Ba₂Pt₄AgAs₃ [P4̄m2] / r2SCAN / NN Pt–As separation: 2.50 Å / NN Pt–Ag separation: 2.66 Å / NN Ba–Ag separation: 3.40 Å
TbPS₄ (terbium thiophosphate) [I4₁/acd], (101) slab, outermost layer 3 S, subsurface Tb₂S₂ / r2SCAN (remark: 4f levels left out) / mean of the two principal surface stresses (tension positive): 0.1 N/m
Ba₈In₈O₁₉ [Cm] / r2SCAN / O 2p electron count per atom (filled states): 5.1 / oxygen 2p band centre (filled states only, valence band top at zero): -1.88 eV
ErTaO4 [P2/c] / HSE06 (remark: 4f levels left out) / calculated energy band gap: 5.7 eV
Pb₄CGe₃ [P4̄m2], under biaxial strain of +1.5% in the (001) plane / HSEsol / cell volume per atom: 28 A^3/atom
α-tin selenide, +6.75% shear, axes [010] and [100] / HSE06 / calculated minimum direct band gap: 1.336 eV [expt.: unstrained SnSe (orthorhombic layered Pmcn, Pnma): smallest direct gap 1.05 eV (300 K, polarised white-light reflection/transmission)]
HfCu₂Au₈ [C2/m] / r2SCAN / heat of formation: -0.2 eV atom⁻¹
MgAl₂Te₂Se₂ [P1] / r2SCAN+rVV10 / Mg RMS displacement per axis at 298 K: 0.127 Å / Al RMS displacement per axis at 298 K: 0.112 Å / Te RMS displacement per axis at 298 K: 0.114 Å / Se RMS displacement per axis at 298 K: 0.114 Å
FeCo5Ga2 [I4/mmm] / r2SCAN-L / net spin moment: 1.2 Bohr magnetons per atom
SrGa₄O₇ [C2/c], (110) slab, outermost layer GaO, subsurface O, from the bulk band edges / r2SCAN / surface ionization energy: 6.4 eV
ZrMoTiTe6 [R3] / LDA / near-Fermi-level density of states (DOS, window half-width ≈ 0.4 eV): 0.617 states/eV per atom / largest on-site spin moment: 0.000 μ_B
Sr₇Ge₆ [Pnma] / r2SCAN / bulk modulus under hydrostatic loading: 36.4 GPa
Mg2Pt2ZnSi [Ibam] / r2SCAN / optical dielectric constant (real part, 633 nm): -11 / Im(ε) at 633 nm: 20
Pt₅B₂ [C2/c] / r2SCAN / bulk modulus: 241 GPa
N substituting for Si at the TiSi(001)/Si(111) interface, 1.95×10¹⁴ atoms/cm² / r2SCAN (remark: another sort of site lies lower; the contact is strongly strained; a lone dopant may differ; an idealized interface; this method failed its lab check) / energy of an interstitial at the interface relative to the main interface site: -0.25 eV / site energy for Si-site substitution in the third atomic plane of TiSi (referenced to the main interfacial site): 0.95 eV / E(interstitial in TiSi bulk) − E(main interface site): 0.42 eV / E_rel (Si site, TiSi interior, main interface site = 0): 1.20 eV
WMnFe₄ [F4̄3m] / r2SCAN / EFG V_zz (W): 0.00 ×10²¹ V/m² / EFG V_zz (Mn): 0.00 ×10²¹ V/m² / EFG V_zz (Fe): -6.58 ×10²¹ V/m² / Fe quadrupolar asymmetry parameter η_Q: 0.00
Ca₈Cu₂Zn [Cm] / r2SCAN / NN Ca–Cu separation: 2.99 Å / NN Ca–Zn separation: 3.17 Å
C₁₄H₂₀CuN₄O₁₂Zn [P1̄] / r2SCAN+rVV10 / cell volume per atom: 9 A^3/atom
Ga₂BP₃ [Imm2] / M11-L / m_e*: 0.34 mₑ
C₈H₈I₂ [P2₁/c] / r2SCAN+rVV10 / energy offset between the first and second valence bands: 0.00 eV
La3O3S [R-3] / r2SCAN / pressure derivative of the band gap: 13.5 meV/GPa / calculated V(dE_g/dV): -1.20 eV / calculated a_V (lowest direct gap): -0.70 eV / bulk modulus under hydrostatic loading: 89.2 GPa
RhSF [P3m1], O on F's site / r2SCAN+rVV10 with HSE06 band edges / N_unpaired (q = 0): 1 / N_unpaired (q = -1): 0.00
Cr [Im-3m] / r2SCAN / Cr 3d electron count per atom (filled states): 5.0 / centre of gravity of the occupied Cr 3d states with respect to the Fermi energy: -2.59 eV
Fe₂S₃ (iron(III) sulfide) [Cmc2₁] / r2SCAN+rVV10 / D_calc: 3.34 g/cm^3 / cohesive energy: 4.26 eV atom⁻¹ [expt.: Fe2S3 (phase not stated): density 4.3 g/cm³ (given as specific gravity)]